Computed values

Compound & Symmetry & Method & Remark & Result & expt. \\
\hline
triclinic TlC₄O₂F₂ & P1̄ & r2SCAN & doubtful: it includes the strain energy of another functional's geometry & ΔEf -0.9 eV atom⁻¹ & - \\
alpha-ruthenocene (C₁₀H₁₀Ru) & - & HSE06+D3 & - & average volume per atom 10 Å^3/atom & volume 9.71 Å³/atom (292 K, diffraction) \\
monoclinic YCd₄O₁₀B₃ & Cm & optB86b-vdW & - & ΔEf -2.2 eV atom⁻¹ & - \\
hexagonal MoHfAs & P6̄2m & r2SCAN & - & a-axis length 7.088 Å; lattice parameter c 3.475 Å; mass per unit volume 11.51 g/cm^3; average nearest-neighbor distance ⟨dNN⟩ 2.637 Å; shortest interatomic distance 2.513 Å & - \\